Nb$_8$Zn in I4/mmm was studied in r2SCAN, where its 450 nm reflectance equals 54 %, its 550 nm reflectance equals 63 %, its 633 nm reflectance equals 66 % and its 650 nm reflectance equals 66 %.
C$_{14}$H$_{13}$N$_3$O$_3$S in P2$_1$ was studied in r2SCAN+rVV10 shifted to the HSE06 gap, where its photon energy hν at the 1 per micron onset of direct absorption equals 4.62 eV, its theoretical absorption threshold measured from the band-gap energy equals 0.19 eV, its photon energy hν at the 10 per micron onset of direct absorption equals 4.66 eV, its coefficient of direct absorption for 589 nm light equals 0.00 per μm and its theoretical maximum power conversion efficiency of a 0.5 μm thick solar cell from direct absorption equals 0.0 %.
chalcopyrite CuGaSe$_2$ was studied in HSE06, where its theoretical minimum direct energy gap equals 1.359 eV. When it is measured, the band gap is 1.68 eV (chalcopyrite, 300 K).
Within r2SCAN+U, CoTi(PO$_4$)$_2$ in P1 is found to have a net magnetic moment μ of 0.08 μ_B/atom.
Pt 4f core electrons in A15 V$_3$Pt (reference: platinum, in space group 225) was studied in r2SCAN, where its XPS binding energy referenced to E$_F$ equals 72.60 eV, its core-level shift (CLS) equals 1.53 eV, its initial-state contribution to the core-level shift equals 1.11 eV and its screening contribution to the core-level shift equals 0.42 eV.
Mn$_3$ReN$_4$ in I222 was studied in r2SCAN, where its atomic volume equals 12.0 Å³ per atom.
A15 Ti$_3$Ir was studied in optB88-vdW, where its atomic volume equals 15.6 Å³ per atom. As measured, Ti3Ir (Pm-3n) has a volume of 15.64 Å³/atom (diffraction).
Within r2SCAN, Tl$_2$SrCr$_2$O$_8$ in R$\bar{3}$m is found to have a Tl-site V$_{zz}$ of -6.13 ×10²¹ V/m², an EFG asymmetry (Tl) of 0.00, a Sr-site V$_{zz}$ of -10.8 ×10²¹ V/m², an EFG asymmetry (Sr) of 0.00, a magnitude of C$_Q$(Sr) of 79.4 MHz and a max. NQR freq. (Sr) of 13.2 MHz.
RaAgAmTe$_3$ in Cmcm was studied in r2SCAN+rVV10, where its occupied Te 5s band center relative to the Fermi level equals -10.53 eV, its tellurium 5p occupation number per atom equals 4.7 and its occupied Te 5p band center relative to the Fermi level equals -2.05 eV.
Within r2SCAN+rVV10, BaLaSb in I4/mmm is found to have a J$_s$ of 0.079 T and a spin polarization P at the Fermi energy of 38 %.
A vacant O site in alpha-Bi$_2$O$_2$(SeO$_3$) in Aem2 (site 4a at 0 0 0.25) was studied in HSE06 (remark: further charges may be stable), where its (2+/0) charge transition level above the VBM equals 2.73 eV and its (2+/0) charge transition level below the CBM equals 1.33 eV.
Within r2SCAN, Sc$_4$Ag$_3$In in R$\bar{3}$m is found to have a plasma frequency of 4.44 eV, a root mean square (RMS) electron velocity on the Fermi surface of 4.59 ×10⁵ m/s, a resistivity–mean free path product (ρλ) of 11.8 ×10⁻¹⁶ Ω m², a minimum unscreened plasma frequency of 4.29 eV, a largest principal plasma frequency of 4.51 eV and a resistivity scaling figure of merit ρλ for the best axis of 11.3 ×10⁻¹⁶ Ω m².
Within r2SCAN+rVV10, HfTeS$_4$ in P2/m is found to have an exfoliation energy per unit area of 17.0 meV/Å², an E$_{exf}$ of 69 meV per atom and an ionization potential of the 2D sheet of 6.15 eV.
Within r2SCAN+U, FeO in C2/c is found to have a Pugh's ratio B/G of 2.59, a longitudinal elastic wave velocity (v$_l$) of 6.52 km s⁻¹, a transverse sound velocity of 3.29 km s⁻¹, an average speed of sound of 3.69 km s⁻¹, a characteristic Debye temperature Θ of 505 K and a minimum lattice thermal conductivity κ$_{min}$ of 1.5 W/m-K. Measurements on FeO (Fm-3m) find a Debye temperature of 493 K (298 K, from elastic constants). Measurements on FeO (rock salt, Fm-3m) find a longitudinal speed of sound of 6.35 km/s (polycrystal) and a transverse speed of sound of 3.06 km/s (polycrystal).
Nb on Li's site in ferroelectric LiNbO3 in R3c was studied in HSE06, where its free-to-bound emission linewidth at 300 K (hole capture in charge state +3) equals 0.70 eV.
Within r2SCAN+rVV10, PtSn$_3$S$_8$ in R$\bar{3}$m is found to have an ionization potential of the 2D sheet of 6.79 eV, an electron affinity E$_{EA}$ of the free-standing monolayer of 5.01 eV, a single-layer thickness (outermost atoms, center to center) of 2.97 Å, a lattice strain on going from bulk to free-standing monolayer of 0.0 %, a bulk layer spacing d of 5.92 Å and a shortest interlayer contact of 3.64 Å.